{"compound": "K2Li2PtO4", "space_group": "C2/m", "method": "mBJ", "theoretical smallest direct gap [eV]": 2.401}
{"compound": "rhombohedral InSe", "system": "atomically thin sheet, 2-layer-thick film", "expt.": "bulk InSe (rhombohedral, R3m): smallest direct gap = 1.35 eV", "method": "HSE06+D3", "theoretical smallest direct gap [eV]": 1.862, "directional harmonic mean hole mass ⟨1/m_h*⟩⁻¹ [m0]": 3.572}
{"compound": "YGaI2Cl2", "space_group": "P-1", "system": "-1% biaxial strain in the (001) plane", "method": "DD-r2SCANH", "theoretical smallest direct gap [eV]": 3.335}
{"compound": "orthorhombic ordered Sc0.5Al0.5N", "space_group": "Cmmm", "method": "evGW0@r2SCAN", "theoretical smallest direct gap [eV]": 2.364}
{"compound": "wurtzite InP", "space_group": "P63mc", "system": "+1% uniaxial strain along [1-100]", "expt.": "InP (P63mc): band gap = 1.42 eV (nanostructure, 300 K, photoluminescence)", "method": "B3PW91", "theoretical smallest direct gap [eV]": 1.586}
{"compound": "LuYO4", "space_group": "Cm", "method": "r2SCAN0", "theoretical smallest direct gap [eV]": 7.089}
{"compound": "chalcopyrite AgGaSe2", "space_group": "I-42d", "system": "under uniaxial strain of +2.4% in the [110] direction", "expt.": "unstrained AgGaSe2 (chalcopyrite, I-42d): band gap = 1.8 eV (298 K, direct)", "method": "GGA-PBEsol", "theoretical smallest direct gap [eV]": 0.241}
{"compound": "monoclinic BiIn2LaTe6", "space_group": "Cm", "method": "optB88-vdW", "theoretical smallest direct gap [eV]": 0.627}
{"compound": "laurionite-type HIOSr", "system": "(010) face, 4.2 Å thick", "method": "HSE12+SOC", "theoretical smallest direct gap [eV]": 5.143}
{"compound": "monoclinic MgO6Sn4Zn", "space_group": "Cm", "system": "atomically thin sheet, 1 layer thick", "method": "HSE06+D3", "theoretical smallest direct gap [eV]": 3.264}
{"compound": "cubic Kr", "space_group": "Fm-3m", "expt.": "Kr (solid, Fm-3m): band gap = 11.7 eV (from Wannier series limit, n=2 and 3 lines, optical exciton series)", "method": "ωB97X", "theoretical smallest direct gap [eV]": 12.92}
{"compound": "Sc2GaAl3N6", "space_group": "P3m1", "method": "HSE", "theoretical smallest direct gap [eV]": 3.155}
{"compound": "tetragonal As2Ga3Sb", "space_group": "I-4m2", "method": "HSE", "theoretical smallest direct gap [eV]": 0.904}
{"compound": "tetragonal LuO4P", "space_group": "I41/amd", "system": "constrained to the LuSbO4 lattice", "method": "r²SCAN", "theoretical smallest direct gap [eV]": 4.851}
{"compound": "hexagonal MgSe2Sn", "space_group": "P63mc", "method": "DD-PBE0", "theoretical smallest direct gap [eV]": 2.133}
{"compound": "tetragonal Ag4BrCl2I", "space_group": "I-4", "method": "GFN1-xTB (tight binding)", "theoretical smallest direct gap [eV]": 2.657}
{"compound": "orthorhombic Bi3NbO7", "space_group": "C2221", "system": "biaxially strained by +0.8% in the (010) plane", "method": "evGW0@r2SCAN", "theoretical smallest direct gap [eV]": 3.129}
{"compound": "rhombohedral BiBrCa2", "space_group": "R-3m", "system": "under uniaxial strain of +1% in the [0001] direction", "method": "MN15", "theoretical smallest direct gap [eV]": 1.772}
{"compound": "NaSrRhF6", "space_group": "P312", "system": "+2.4% biaxial strain in the (0001) plane, other dimensions held", "method": "TASK", "theoretical smallest direct gap [eV]": 2.797}
{"compound": "CsAlSe2O8", "space_group": "P-3m1", "system": "at 8 GPa", "method": "GLLB-SC", "theoretical smallest direct gap [eV]": 6.185}
{"compound": "orthorhombic I4InRb3", "space_group": "Cmmm", "method": "HSE", "theoretical smallest direct gap [eV]": 3.760}
{"compound": "cubic Al3BN4", "space_group": "P-43m", "system": "biaxially strained by -0.5% in the (110) plane", "method": "DD-RSH-CAM", "theoretical smallest direct gap [eV]": 5.542}
{"compound": "monoclinic Cd2HgMgTe4", "space_group": "Pm", "method": "HSE", "theoretical smallest direct gap [eV]": 1.283}
{"compound": "Ga5P4Sb", "space_group": "I-4", "method": "LDA", "theoretical smallest direct gap [eV]": 1.099}